Calculated properties

Formula & Space group & Method & Remark & B/G ratio & Longitudinal wave speed c$_{L}$ [km/s] & Shear wave velocity [km/s] & Average acoustic velocity [km/s] & θ$_{Debye}$ [K] & Minimum lattice thermal conductivity [W/m-K] & experiment \\
\hline
ZnAg$_{2}$La$_{6}$ & No. 164 & DFT (r2SCAN) & metallic, and in good metals electrons carry most of the heat & 2.64 & 2.99 & 1.50 & 1.68 & 160 & 0.34 & - \\
PdRh$_{2}$ScB & No. 123 & DFT (r2SCAN) & metallic, and in good metals electrons carry most of the heat & 2.27 & 6.02 & 3.17 & 3.55 & 439 & 1.2 & - \\
MoCrF$_{6}$ & No. 148 & r²SCAN+U & - & 1.06 & 4.16 & 2.69 & 2.95 & 375 & 0.97 & - \\
FeZrSi & No. 129 & DFT (r2SCAN) & metallic, and in good metals electrons carry most of the heat & 1.73 & 6.49 & 3.71 & 4.12 & 490 & 1.2 & - \\
elpasolite ErNaCs$_{2}$F$_{6}$ & - & DFT (r2SCAN) & - & 1.82 & 3.59 & 2.02 & 2.25 & 255 & 0.61 & - \\
Mn$_{3}$CaGe$_{2}$ & No. 194 & DFT (r2SCAN) & metallic, and in good metals electrons carry most of the heat & 1.73 & 4.46 & 2.55 & 2.83 & 318 & 0.76 & - \\
Mn$_{5}$NbP$_{6}$O$_{24}$ & No. 1 & r²SCAN+U & - & 2.56 & 7.15 & 3.62 & 4.06 & 521 & 1.5 & - \\
Al$_{2}$Ni$_{4}$TiHf & No. 187 & DFT (r2SCAN) & metallic, and in good metals electrons carry most of the heat & 2.40 & 5.80 & 3.00 & 3.36 & 419 & 1.2 & - \\
NbTa$_{14}$Hf & No. 65 & DFT (r2SCAN) & metallic, and in good metals electrons carry most of the heat & 3.22 & 4.13 & 1.94 & 2.18 & 247 & 0.64 & - \\
stibnite-type Bi$_{2}$S$_{3}$ & - & r²SCAN+rVV10 & - & 1.90 & 3.01 & 1.67 & 1.86 & 190 & 0.41 & longitudinal speed of sound 2.864 km/s, transverse speed of sound 1.6 km/s, mean speed of sound 1.781 km/s \\
Ga$_{2}$Cu$_{2}$SeS$_{3}$ & No. 5 & DFT (r2SCAN) & - & 2.18 & 5.26 & 2.81 & 3.14 & 348 & 0.84 & - \\
Pd$_{3}$IrY$_{2}$Ge$_{4}$ & No. 99 & DFT (r2SCAN) & metallic, and in good metals electrons carry most of the heat & 3.89 & 4.53 & 1.98 & 2.24 & 254 & 0.68 & - \\
YbKS$_{2}$ & No. 166 & DFT (r2SCAN) & - & 1.60 & 4.28 & 2.50 & 2.77 & 281 & 0.60 & - \\
Zn$_{2}$Cu$_{2}$CaBa & No. 164 & DFT (r2SCAN) & metallic, and in good metals electrons carry most of the heat & 4.55 & 3.25 & 1.34 & 1.52 & 158 & 0.41 & - \\
Ga$_{3}$RhSc & No. 221 & DFT (r2SCAN) & metallic, and in good metals electrons carry most of the heat & 2.19 & 5.22 & 2.78 & 3.11 & 367 & 0.94 & - \\
Fe$_{6}$CaAs$_{4}$ & No. 187 & DFT (r2SCAN) & metallic, and in good metals electrons carry most of the heat & 1.48 & 4.81 & 2.87 & 3.18 & 382 & 0.96 & - \\
CrAsO$_{4}$ & No. 65 & r²SCAN+U & - & 1.75 & 8.74 & 4.98 & 5.53 & 777 & 2.3 & - \\
HfTi2Te4 & C2/m & r²SCAN+rVV10 & metallic, and in good metals electrons carry most of the heat & 1.42 & 3.85 & 2.32 & 2.57 & 260 & 0.55 & - \\
IrCoBaP$_{2}$ & No. 119 & DFT (r2SCAN) & metallic, and in good metals electrons carry most of the heat & 1.71 & 4.80 & 2.75 & 3.05 & 342 & 0.81 & - \\
BaAg4Ga2 & Cmmm & DFT (r2SCAN) & metallic, and in good metals electrons carry most of the heat & 2.51 & 3.49 & 1.78 & 1.99 & 213 & 0.50 & - \\
Au$_{2}$Sr$_{2}$Ba & No. 11 & DFT (r2SCAN) & metallic, and in good metals electrons carry most of the heat & 2.30 & 2.62 & 1.37 & 1.54 & 138 & 0.27 & - \\
Al$_{7}$Cu$_{5}$Mg & No. 44 & DFT (r2SCAN) & metallic, and in good metals electrons carry most of the heat & 1.94 & 6.35 & 3.51 & 3.91 & 480 & 1.3 & - \\
Mo$_{3}$V$_{8}$ & No. 12 & DFT (r2SCAN) & metallic, and in good metals electrons carry most of the heat & 5.06 & 5.96 & 2.36 & 2.67 & 331 & 1.0 & - \\
Al$_{3}$CrHf$_{2}$ & No. 166 & DFT (r2SCAN) & metallic, and in good metals electrons carry most of the heat & 1.25 & 5.67 & 3.52 & 3.88 & 449 & 1.1 & - \\
Sr$_{5}$As$_{2}$P$_{6}$ & No. 12 & r²SCAN+rVV10 & - & 1.46 & 5.01 & 3.00 & 3.32 & 333 & 0.69 & - \\
In$_{5}$Pd$_{6}$Ca & No. 65 & DFT (r2SCAN) & metallic, and in good metals electrons carry most of the heat & 3.26 & 4.09 & 1.91 & 2.15 & 244 & 0.64 & - \\
Bi$_{4}$La$_{5}$S & No. 71 & r²SCAN+rVV10 & metallic, and in good metals electrons carry most of the heat & 1.76 & 3.64 & 2.07 & 2.30 & 211 & 0.41 & - \\
CuY$_{2}$P$_{2}$O & No. 12 & DFT (r2SCAN) & - & 2.12 & 5.77 & 3.10 & 3.47 & 398 & 0.99 & - \\
Sc4Ru2PtSn & R-3m & DFT (r2SCAN) & metallic, and in good metals electrons carry most of the heat & 2.70 & 4.98 & 2.48 & 2.78 & 317 & 0.81 & - \\
Al$_{8}$Mn$_{4}$Nd & No. 139 & DFT (r2SCAN) & metallic, and in good metals electrons carry most of the heat & 1.19 & 6.48 & 4.08 & 4.49 & 532 & 1.3 & - \\
PuH2Cl & R-3m & r²SCAN+rVV10 & - & 1.53 & 3.07 & 1.81 & 2.01 & 240 & 0.60 & - \\
ScRu2Si & Fm-3m & DFT (r2SCAN) & metallic, and in good metals electrons carry most of the heat & 2.74 & 6.23 & 3.09 & 3.47 & 428 & 1.2 & - \\